Computed values

Within DFT (r2SCAN), Cu2V6O15 [P-1] is found to have a density of 4.20 g/cm³, an energy above competing phases of -7 meV/atom, a cohesive energy of 5.70 eV/atom and a states at Fermi level of 0.16 per eV per atom.
orthorhombic BaLaCuS$_{3}$ [Pnma, orthorhombic] was studied in DFT (r2SCAN), where its nearest neighbours (Cu–S) equals 2.33 Å, its nearest neighbours (La–S) equals 2.84 Å and its nearest neighbours (Ba–S) equals 3.13 Å.
Within r²SCAN+rVV10, amorphous silicon aluminum oxynitride (Al/(Si+Al) = 0.22, N/(N+O) = 0.64) (remark: a learned potential made the glass) is found to have a density of 2.891 g/cm³, a Young's modulus of 188.837 GPa, a mean coordination of the cations of 4.057, a mean bond length of 1.744 Å and a formation energy of -1.717 eV/atom.
Within HSE06 with spin–orbit coupling, CB electrons in monoclinic cesium hydroselenate [P2$_{1}$/c, monoclinic] is found to have a Seebeck coefficient at 600 K (doping 1e+18 per cm³) of -506 μV/K, a Seebeck coefficient at 600 K (doping 1e+19 per cm³) of -310 μV/K and a Seebeck coefficient at 600 K (doping 1e+20 per cm³) of -133 μV/K.
Within r²SCAN with HSE06 band edges, a La-for-Ca substitution in hexagonal Ca$_{2}$CuZn$_{2}$P$_{3}$ [P6$_{3}$/mmc, hexagonal] is found to have a unpaired electrons (charge +1) of 0.00 and a unpaired electrons (charge 0) of 1.
Within hybrid DFT (HSE06), orthorhombic Al$_{4}$AsSb$_{3}$ [Pmm2, orthorhombic] is found to have a calculated smallest direct gap of 1.447 eV.
Within PBEsol+SOC, tetragonal MnCo$_{2}$PtNi$_{4}$ [P4/mmm, tetragonal] is found to have a density of states within about 0.2 eV of the Fermi level of 1.388 states/eV per atom, a largest spin moment on one atom of 2.892 μB and a largest orbital moment on one atom, in size of 0.087 μB.
Interstitial Sn diffusion in wurtzite zinc monoxide (q = +4) was studied in DFT (r2SCAN) (remark: r2SCAN's barrier changed by +0.32 eV from the smaller supercell to the larger, so it may not be converged in the cell's size; In r2SCAN another form that isn't compact lies up to 0.3 eV below the one that the barrier counts from), where its migration barrier (within the (0 0 1) plane) equals 1.64 eV and its upper bound on the migration barrier (in all three dimensions) equals 1.98 eV.
A disordered solid solution of BaCo$_{0.5}$Mg$_{0.5}$F$_{4}$ [P1, triclinic] was studied in hybrid DFT (HSE06), where its calculated band gap equals 5.14 eV.
Within DFT (r2SCAN), trigonal Mg$_{6}$IrAg$_{2}$ [P$\bar{3}$m1, trigonal] is found to have a nearest neighbours (Mg–Ir) of 2.62 Å and a nearest neighbours (Mg–Ag) of 2.76 Å.
BaSrSeS [R3m] was studied in r²SCAN and r²SCAN+rVV10 (remark: signs depend on the cell's orientation), where its Pockels coefficient (r51) equals 0.15 pm/V, its Pockels coefficient (r13) equals 0.09 pm/V, its Pockels coefficient (r22) equals -0.05 pm/V and its Pockels coefficient (r33) equals -0.02 pm/V.
Within Meep, on r²SCAN with the gap of HSE06, rhombohedral BiAlO$_{3}$ [R3c, rhombohedral] is found to have an efficiency of a flat lens's zone at 532 nm of 50.3 %.
BaMg8Al4 [I4/mmm] was studied in DFT (r2SCAN), where its bulk modulus equals 46 GPa.
monoclinic CaYO$_{2}$(O$_{2}$) [Cm, monoclinic] was studied in DFT (r2SCAN), where its magnetic moment equals 0.00 μB per atom.
Within DFT (r2SCAN), orthorhombic VFe$_{2}$Sn$_{3}$ [Cmmm, orthorhombic] is found to have a density of states within about 0.2 eV of the Fermi level of 0.546 states/eV per atom, a spin polarisation near the Fermi level of 0.15 % and a largest spin moment on one atom of 2.600 μB.
Within DFT (r2SCAN), monoclinic YAu$_{11}$In [C2/m, monoclinic] is found to have a field gradient Vzz (Y) of 1.30 ×10²¹ V/m², a field gradient Vzz (In) of -7.73 ×10²¹ V/m², a field gradient's asymmetry (In) of 0.13, a quadrupole coupling size (In) of 144 MHz and a highest NQR line (In) of 24.0 MHz.
A two-dimensional (2D) nanosheet of rhombohedral LuH$_{2}$Br [R$\bar{3}$m, rhombohedral] (thickness 1 layer) was studied in r²SCAN+D3(BJ), where its surface ionization energy equals 4.92 eV.
tetragonal YMg$_{30}$CoO$_{32}$ [P4/mmm, tetragonal] was studied in r²SCAN+U, where its energy above hull equals 50 meV/atom and its density equals 3.78 g/cm³.
hexagonal La$_{2}$Au$_{3}$As$_{3}$ [P6$_{3}$/mcm, hexagonal] was studied in r²SCAN+rVV10, where its mean Bader charge (La) equals 1.72 e, its mean Bader charge (Au) equals -0.55 e and its mean Bader charge (As) equals -0.59 e.
Li10GeP2S12 [P42mc] was studied in HSE12s, where its calculated band gap equals 3.21 eV.
tetragonal TaW$_{4}$Cr$_{4}$ [I4/mmm, tetragonal] was studied in DFT (r2SCAN), where its density equals 14.60 g/cm³, its mean distance to the nearest neighbour equals 2.599 Å, its lattice constant a equals 9.151 Å, its lattice constant c equals 3.054 Å and its mean distance from the Cr site to its 8 nearest neighbours equals 2.617 Å.
Zr$_{5}$Te$_{4}$(110) grown on YGe$_{3}$(021) was studied in r²SCAN+rVV10, where its work of separation equals 1.07 J/m², its shortest distance across equals 2.57 Å and its contact potential equals -0.91 eV.
Within DFT (r2SCAN), hexagonal La$_{3}$CuAu$_{2}$In$_{3}$ [P$\bar{6}$2m, hexagonal] is found to have an interband ε2 (0.5 eV) of 71, an interband ε2 (0.75 eV) of 48, an interband ε2 (1 eV) of 45, an interband ε2 (1.25 eV) of 35, an interband ε2 (1.5 eV) of 29 and an interband ε2 (2 eV) of 21.
Measurements on GaSe (P-6m2) find a thermal conductivity of 16.2 W/(m K) (single crystal, in the basal plane, 300 K, read from curves of Guseinov & Rasulov 1966). delta-gallium monoselenide (at a temperature of 300 K) was studied in r²SCAN+rVV10, where its lattice thermal conductivity equals 17 W/(m K), its isotopically pure lattice thermal conductivity equals 18 W/(m K), its lattice thermal conductivity in 100 nm grains equals 7.9 W/(m K), its lattice thermal diffusivity equals 11 mm²/s, its isochoric heat capacity equals 1.59 MJ/(m³ K) and its heat capacity weighted anharmonic linewidth percent of frequency equals 0.71.
Within DFT (r2SCAN), Sc4SnAsSe2 [P2/m] is found to have an absorption of a small sphere in water (400 to 700 nm) of 16 μm²/μm³ and an absorption of a small sphere in water (700 to 1350 nm) of 7.4 μm²/μm³.
tetragonal AgAlSnTe$_{4}$ [I$\bar{4}$, tetragonal] (at a temperature of 300 K) was studied in r²SCAN+rVV10, where its frequency below which heat is carried in 100 nm grains (50%) equals 30 cm-1 and its frequency below which heat is carried in 100 nm grains (90%) equals 55 cm-1.
Within r²SCAN shifted to the HSE06 gap, tetragonal Be$_{2}$GeSiAs$_{4}$ [I$\bar{4}$, tetragonal] is found to have a calculated onset above band gap of 0.88 eV, an onset of direct absorption at 10 per μm of 2.85 eV, a direct absorption at 589 nm of 0.92 per μm and an efficiency of an ideal solar cell 0.5 μm thick by direct absorption of 12.1 %.
Within DFT (r2SCAN), an Al–O defect pair ($\mathrm{Al_{Si}}$–$\mathrm{O_{i}}$) in beta-trisilicon tetranitride (remark: the host may rearrange around Al_Si–O_i(-3)) is found to have a metastable transition level above valence band (-2/-3) of 2.04 eV.
rhombohedral CoTi$_{4}$(PO$_{4}$)$_{6}$ [R$\bar{3}$, rhombohedral] was studied in r²SCAN+U, where its shear modulus equals 57.9 GPa, its Young's modulus equals 149 GPa, its Poisson ratio equals 0.29, its density equals 3.11 g/cm³, its hydrostatic bulk modulus equals 113 GPa and its universal anisotropy index equals 0.36.
rhombohedral Y$_{2}$Co$_{3}$Al [R$\bar{3}$m, rhombohedral] was studied in DFT (r2SCAN), where its largest atomic moment equals 1.72 μB, its magnetisation equals 0.45 T, its size of the spin polarisation at Fermi level equals 19 % and its lead of parallel spins over the best other order equals 9 meV per magnetic atom.
CB electrons in orthorhombic Sr$_{4}$AsNTe [Cmcm, orthorhombic] was studied in HSE06 with spin–orbit coupling, where its highest power factor over relaxation time (with a coefficient of at least 100 microvolt per K, 900 K) equals 13 ×10¹⁰ W/(m K² s).
Within r²SCAN+U, RbMnP2O7 [P21/c] is found to have an electrons per atom (filled shells, O 2p) of 5.1 and a band centre from the valence band top (filled shells, O 2p) of -3.26 eV.